Computed values

* cubic perovskite SrNbO3 in Pm-3m, at 5 GPa: MACE-MPA-0 (machine-learned potential) volume 13.2 Å3/atom [experiment: SrNbO3 (Pnma) at ambient pressure: volume = 13.07 Å³/atom (diffraction)]
* LaRh₂Ga in Pmmn: DFT (r2SCAN) unscreened plasma energy of the conduction electrons 3.97 eV, lowest bare plasma energy over all polarisations 2.73 eV, lowest bulk plasmon energy 11.29 eV, −ε′/ε″ (633 nm) 0.01, opaque-surface solar absorptance α_sol 43 %, daylight transmission at 10 nm thickness 21 %
* Ti with I in solid solution: DFT (r2SCAN) slope of SFE versus solute concentration -31.774 mJ/m² per at.%, SFE of the solute-free matrix 349.498 mJ/m², ΔV per solute atom 3.885 Å^3
* La2Pt4GeAs3 in P-4m2: DFT (r2SCAN) unscreened plasma energy of the conduction electrons 3.93 eV, lowest bare plasma energy over all polarisations 2.94 eV, lowest bulk plasmon energy 13.62 eV, opaque-surface solar absorptance α_sol 48 %, daylight transmission at 10 nm thickness 28 %, spectral width of the hyperbolic regime 0.00 eV
* amorphous Ge16Se75S9: r²SCAN with HSE06's shift (remark: a learned potential made the glass) RI at 1550 nm 2.476
* Hf₂Zr₂O in Cmce: HSE06, intrinsic part, bands filled at 300 K spin Hall conductivity (HSE06) -129 ħ/e S/cm, SHC for spin along the spin-current direction (HSE06) 46 ħ/e S/cm
* 58GeO₂·42SiO₂ glass: r²SCAN+rVV10 (remark: a learned potential made the glass; this method failed its lab check; its conductivities tend to be low) Allen-Feldman thermal conductivity at room temperature 0.640 W m-1 K-1, thermal diffusivity α at room temperature 0.366 mm²/s
* SrAlH₅ in Pbcm, evaluated at temperature T = 300 K: DFT (r2SCAN) lattice thermal conductivity 4.6 W m-1 K-1, lattice thermal conductivity κ_l in the absence of isotopic disorder 4.7 W m-1 K-1, κ_L at 100 nm grain size 3.2 W m-1 K-1, lattice thermal diffusivity (D_lat) 2.6 mm²/s, ρc_v 1.78 MJ/(m³ K), heat-capacity-weighted anharmonic linewidth (% of frequency) 2.5